When the (110) surface of NbPt2 (Immm) (4.6 Å film) is calculated with r²SCAN+SOC, the calculated electronic band gap is 0.00 eV. We ran HSE on a (10-10)-oriented Al4NiRh2Ir surface (R-3m) (4.8 Å thin film) and found that its work function φ is 4.69 eV. When a (221)-oriented Ga2Pt5Fe surface (Cmmm) is calculated with r²SCAN, the E_surf is 1.58 J/m². We ran r²SCAN on Ga7Co2Ca3 (Cmmm) and found that its free-carrier plasma frequency is 2.11 eV, its v_F,rms is 3.13 ×10⁵ m/s, its product of resistivity and mean free path is 38.3 ×10⁻¹⁶ Ω m², its smallest intraband plasma frequency is 1.24 eV, its largest principal plasma frequency is 3.13 eV and its best-axis ρλ is 19.0 ×10⁻¹⁶ Ω m². We ran r²SCAN+U+rVV10 on NaFeO2 (Pmmn) and found that its ρ is 4.40 g/cm^3. Experimentally, NaFeO2 (phase not stated) has a density of 4.05 g/cm³. We ran r²SCAN on Mg4RhIrGe2 (P-6m2) and found that its B_0 is 104 GPa. When Zn2Ge2PAs3 (Amm2) is calculated with MVS, the DOS near E_F (about ±0.4 eV) is 0.083 states/eV per atom. When Ta substituting for Mo (Ta_Mo) in MoVO5 (P4/n) (on 1 of 4 sublattice sites) is calculated with r²SCAN, the DOS near E_F (about ±0.4 eV) is 0.128 states/eV per atom, the near-E_F spin polarization is 98.20 %, the net spin magnetisation per cell is 3 μ_B and the largest local spin magnetic moment μ_spin is 0.544 μ_B. We ran r²SCAN on YRh4Ga2Al (R-3m) and found that its PDOS(E_F) of yttrium 4d orbitals per eV per atom of Y is 0.21, its PDOS(E_F) of rhodium 4d orbitals per eV per atom of Rh is 0.25, its PDOS(E_F) of gallium 4s orbitals per eV per atom of Ga is 0.020, its PDOS(E_F) of gallium 4p orbitals per eV per atom of Ga is 0.22 and its PDOS(E_F) of aluminum 3p orbitals per eV per atom of Al is 0.098. We ran r²SCAN on GaIn5P3Sb3 (P3m1) and found that its lattice constant a is 4.351 Å, its unit cell dimension c is 21.42 Å, its ρ is 5.211 g/cm^3 and its mean NN distance is 2.582 Å. When YBO2Te (Cmc21) (at 300 kelvin) is calculated with r²SCAN, the volumetric heat capacity at constant volume is 1.38 MJ/(m³ K). We ran r²SCAN+rVV10 on C17H13BrO2Se (P-1) and found that its mean atoms-in-molecules (AIM) charge on C is 0.00 e, its mean atoms-in-molecules (AIM) charge on H is 0.08 e, its mean atoms-in-molecules (AIM) charge on O is -1.12 e, its mean atoms-in-molecules (AIM) charge on Se is 1.27 e and its mean atoms-in-molecules (AIM) charge on Br is -0.09 e. When GaAgSr2N (P21/m) is calculated with r²SCAN, the 400–700 nm absorption cross section per volume of a sphere in water in the small-particle limit is 31 μm²/μm³ and the 700–1350 nm absorption cross section per volume of a sphere in water in the small-particle limit is 9.7 μm²/μm³. We ran r²SCAN+U on FePdTeO6 (C2) and found that its V_zz(Fe) is 19.6 ×10²¹ V/m², its iron electric field gradient (EFG) asymmetry parameter is 0.03, its V_zz(Te) is 5.39 ×10²¹ V/m² and its tellurium electric field gradient (EFG) asymmetry parameter is 0.09. We ran r²SCAN+rVV10 on Sr4GeSe5 (I4) and found that its mean atomic volume is 29.3 Å3/atom. When Th2AsI2 (P-3m1) is calculated with r²SCAN+rVV10, the ε_2^inter(0.5 eV) is 18, the ε_2^inter(0.75 eV) is 6.5, the ε_2^inter(1 eV) is 4.7, the ε_2^inter(1.25 eV) is 6.9, the ε_2^inter(1.5 eV) is 9.4 and the ε_2^inter(2 eV) is 8.5. We ran r²SCAN on SnAl2ZnLa (I4mm) and found that its ρ is 5.691 g/cm^3, its mean NN distance is 2.726 Å, its lattice constant a is 4.396 Å, its unit cell dimension c is 11.38 Å and its ⟨d⟩ from the Sn site to its 5 NNs is 2.785 Å. We ran r²SCAN on Al2MnSeS3 (P1) (at 300 kelvin) and found that its median mean free path (MFP) of heat-conducting phonons is 120 nm, its median group velocity v_g of the heat carriers is 2.9 km s⁻¹ and its median heat-carrier lifetime is 37 ps. When Sn2Ca8Te9 (R-3m) is calculated with r²SCAN, the mean atomic volume is 32.5 Å3/atom. We ran r²SCAN+rVV10 on C16H10F8I2O3S (P-1) and found that its nearest-neighbour C–I distance is 2.07 Å. When GaKSiO4 (P31c) is calculated with r²SCAN, the distance to the convex hull is 0.0 meV/atom, the cohesive energy is 5.37 eV per atom and the ρ is 3.23 g/cm^3. When Tl3Tm (Pm-3m) is calculated with r²SCAN, the differential Raman cross section per unit volume of the strongest line is 0 ×10⁻⁹ per cm per sr and the total Raman scattering efficiency S is 0 ×10⁻⁹ per cm per sr. When BaMgMnS3 (Cmcm) is calculated with r²SCAN, the electron occupation of the 5p subshell per barium atom is 6.0, the centre of gravity of the occupied Ba 5p states with respect to the top of the valence band is -12.61 eV, the electron occupation of the 3d subshell per manganese atom is 5.4, the centre of gravity of the occupied Mn 3d states with respect to the top of the valence band is -2.36 eV, the electron occupation of the 3p subshell per sulfur atom is 5.3 and the centre of gravity of the occupied S 3p states with respect to the top of the valence band is -2.42 eV. We ran r²SCAN on SnBeN2 (Pna21) and found that its rms atomic displacement of beryllium per Cartesian direction at 298 K is 0.072 Å, its rms atomic displacement of tin per Cartesian direction at 298 K is 0.059 Å and its rms atomic displacement of nitrogen per Cartesian direction at 298 K is 0.064 Å. We ran r²SCAN on In2Ni2Ba (C2/m) and found that its V_zz(Ba) is -7.76 ×10²¹ V/m², its barium electric field gradient (EFG) asymmetry parameter is 0.40, its magnitude of the Ba quadrupole coupling constant is 44.3 MHz, its highest Ba NQR frequency is 22.7 MHz, its V_zz(Ni) is 2.85 ×10²¹ V/m² and its nickel electric field gradient (EFG) asymmetry parameter is 0.29. When the (010) surface of Ag2PbP2O7 (P-1) is calculated with r²SCAN (remark: perhaps lowered by a distortion), the E_surf is 0.38 J/m². When H at an interstitial site (H_i) in CdCu2SiTe2S2 (Fmm2) (in the growth environment that most promotes this defect) is calculated with r²SCAN with HSE06 band edges, the formation energy at the VBM for charge state +1 is 1.16 eV and the formation energy at the VBM for charge state -1 is 2.29 eV. When B1 AlN (external pressure of 5 GPa) is calculated with AM05, the calculated electronic band gap is 4.71 eV. Experiment gives AlN (adamantine, P63mc) at ambient pressure a band gap of 6.2 eV (300 K). We ran HSE06+D3 on cinnabar-type HgO (-0.75% (10-10) biaxial strain) and found that its mean atomic volume is 17.1 Å3/atom. Experiment gives unstrained HgO (Imm2) a volume of 16.13 Å³/atom (diffraction). When wurtzite MgTe (at 300 kelvin) is calculated with r²SCAN+rVV10, the phonon thermal conductivity is 14 W/m-K, the κ_L (isotopically pure) is 14 W/m-K, the lattice thermal conductivity κ_L for 100 nm grains is 5.8 W/m-K, the phonon thermal diffusivity D_ph is 12 mm²/s, the volumetric heat capacity at constant volume is 1.16 MJ/(m³ K) and the heat-capacity-weighted anharmonic phonon linewidth as a percentage of frequency is 0.92. When a (110)-oriented Cd2MgS3 surface (Cmc21) (terminated by Cd2S2 over MgCdS2, from the bulk band edges) is calculated with HSE, the E_vac − E_CBM is 4.04 eV. We ran r²SCAN on AgCu4Tb (F-43m) and found that its ε_2^inter(3 eV) is 9.5 and its ε_2^inter(5 eV) is 6.1.